Computed values

Formula  Symmetry  Case  Method  Result  observed
trigonal NaGeAs  P3m1  -  PBEsol  calculated Eg (direct) 0.710 eV  -
HgAlBr4  P-1  -  DD-r2SCANH  calculated Eg (direct) 4.391 eV  -
La₂Sn₂O₇ pyrochlore  -  -1% [001] uniaxial strain  PBE0  calculated Eg (direct) 5.141 eV  unstrained La2Sn2O7 (cubic, Fd-3m): optical gap 3.93 eV (hydrothermal powder, 13 nm crystallites, from absorption edge, UV-vis diffuse reflectance)
tetragonal SeO₂  P4₂/mbc  -3.6% [100] uniaxial strain  GW (G0W0 from r2SCAN)  calculated Eg (direct) 5.521 eV; median energy of optical transitions 8.970 eV  -
tetragonal KHS  I4/m  -  r2SCAN-L  calculated Eg (direct) 3.810 eV  -
trigonal ordered CdSe₀.₅Te₀.₅  P3m1  +3% shear deformation between [0001] and [112̄0]  RS-DDH  calculated Eg (direct) 1.076 eV  -
ScAl3N4  P3m1  -1% biaxial strain in the (0001) plane  PBEsol  calculated Eg (direct) 2.980 eV  -
monoclinic LuScNb₂O₈  Cm  -  AM05  calculated Eg (direct) 3.617 eV  -
triclinic RbAsCl₃F  P1  biaxial ε∥ = -4.5%, (001) plane  TASK  calculated Eg (direct) 4.763 eV  -
tetragonal CdAs₂  I4₁22  at 4.5 gigapascals  HSE06@PBE  calculated Eg (direct) 1.425 eV  -
stannite-type Cu₂CdSnSe₄  -  +4.5% axial strain along [001] at fixed cross-section  HSE06  calculated Eg (direct) 0.635 eV; strain energy per atom 11.64 meV per atom; stress along the uniaxial loading direction (positive for tension) 3.162 GPa  unstrained Cu2CdSnSe4 (I-42m): band gap 0.89 eV
trigonal K₂NaTa₃O₉  P3̄m1  -  HSE06  calculated Eg (direct) 3.790 eV  -
orthorhombic Ca₃CdO₄  Pmmm  -  r2SCAN+D3(BJ)-ATM  calculated Eg (direct) 3.351 eV  -
wolframite-type InVO₄  P2/c  -  PBEsol  calculated Eg (direct) 1.641 eV  -
trigonal ordered Mg₀.₂₅Zn₀.₇₅S₀.₆₂₅Se₀.₃₇₅  P3m1  -  RS-DDH  calculated Eg (direct) 3.123 eV  -
LaScCu2O4  P-3m1  -  r²SCAN  calculated Eg (direct) 2.530 eV  -